r²SCAN+U+rVV10 run on Mn₃Sb₅O₉I₃ (P-1) finished: hole mass (at 26° from [1−1−1]) = 3.4 m_e, hole mass (at 26° from b) = 7.3 m_e, hole mass (at 6° from [101]) = 12 m_e
r²SCAN+rVV10 run on C₄₀H₂₄N₆O₈Zn₂ (P-1) finished: hole mass (at 21° from the normal to the bc plane) = 2.1 m_e, hole mass (at 20° from b) = 4.0 m_e
r²SCAN+rVV10 run on C13H22O2 (P21) finished: hole mass (along a) = 2.2 m_e, hole mass (along b) = 4.0 m_e
r²SCAN+U run on FeMg₃O₄ (C2/m) finished: hole mass (along b) = 10 m_e, hole mass (along a) = 22 m_e
r²SCAN+U+rVV10 run on VTl₃Cl₆ (P2₁/c) finished: hole mass (at 4° from c) = 1.5 m_e, hole mass (along b) = 2.2 m_e, hole mass (at 4° from the normal to the bc plane) = 10 m_e
r²SCAN+rVV10 run on PaPbKS₄ (Imma) finished: hole mass (along c) = 0.92 m_e, hole mass (along b) = 1.1 m_e, hole mass (along a) = 1.9 m_e
r²SCAN+rVV10 run on CaGeTe₂ (P4/mmm) finished: hole mass (in the ab plane) = 0.090 m_e, hole mass (along c) = 0.27 m_e
r²SCAN+rVV10 run on RaAsH (R3m) finished: hole mass (in the ab plane) = 0.50 m_e, hole mass (along c) = 0.58 m_e
r²SCAN+rVV10 run on Tl2NpI4Br2 (C2/m) finished: hole mass (at 19° from [101]) = 1.9 m_e, hole mass (along b) = 5.2 m_e, hole mass (at 13° from [10−1]) = 8.2 m_e
r²SCAN+rVV10 run on PaLa₂K₂S₆ (C2/m) finished: hole mass (at 5° from a) = 28 m_e, hole mass (along b) = 45 m_e
r²SCAN+rVV10 run on Ba₄P₂O (Cmce) finished: hole mass (along c) = 0.77 m_e, hole mass (along a) = 1.2 m_e, hole mass (along b) = 1.2 m_e
r²SCAN+rVV10 run on UFr₄S₅ (I4) finished: hole mass (in the ab plane) = 6.3 m_e, hole mass (along c) = 38 m_e
r2SCAN run on NpHgGe₂O₈ (C2/m) finished: hole mass (along b) = 2.5 m_e, hole mass (at 2° from a) = 3.0 m_e, hole mass (at 2° from the normal to the ab plane) = 18 m_e
r²SCAN+rVV10 run on Al₂KRbBr₈ (R-3) finished: hole mass (in the ab plane) = 12 m_e, hole mass (along c) = 5.9 m_e
r2SCAN run on Ir₂TiHfLi₂Ge₂ (P-4m2) finished: hole mass (in the ab plane) = 0.56 m_e, hole mass (along c) = 1.2 m_e
r²SCAN+U run on CrBiO₃ (R-3c) finished: hole mass (in the ab plane) = 1.4 m_e, hole mass (along c) = 1.7 m_e
r²SCAN+rVV10 run on Mg3Sb2 (P-3m1) finished: hole mass (in the ab plane) = 1.1 m_e, hole mass (along c) = 0.12 m_e; vs experiment: hole mass 0.9 m_e (single crystal, in the basal plane, 20 K, ARPES band curvature along Gamma-K), hole mass 0.16 m_e (single crystal, along c, 20 K, ARPES band curvature along Gamma-A)
r2SCAN run on Ba₃P₃O₁₀Br (P2₁2₁2₁) finished: hole mass (along c) = 9.8 m_e, hole mass (along a) = 28 m_e, hole mass (along b) = 47 m_e
r²SCAN+rVV10 run on Sn₂P₂Se₆ (Pc) finished: hole mass (at 16° from the normal to the ab plane) = 0.48 m_e, hole mass (along b) = 0.93 m_e, hole mass (at 16° from a) = 2.9 m_e
r2SCAN run on CrTiVSe4 (Cm) finished: hole mass (along b) = 2.6 m_e, hole mass (at 10° from c) = 3.3 m_e, hole mass (at 10° from the normal to the bc plane) = 8.3 m_e
r2SCAN run on In₂YNa₃O₆ (C2/m) finished: hole mass (along a) = 3.0 m_e, hole mass (along b) = 3.5 m_e, hole mass (normal to the ab plane) = 21 m_e
r2SCAN run on OsK₂CsO₄ (I-4m2) finished: hole mass (in the ab plane) = 35 m_e, hole mass (along c) = 40 m_e
r²SCAN+rVV10 run on C₃H₂N₆O₂ (P2₁2₁2₁) finished: hole mass (along a) = 36 m_e, hole mass (along b) = 37 m_e
r²SCAN+rVV10 run on KTbSiS4 (P21) finished: hole mass (along b) = 0.56 m_e, hole mass (at 2° from [10−1]) = 4.7 m_e, hole mass (at 15° from [101]) = 11 m_e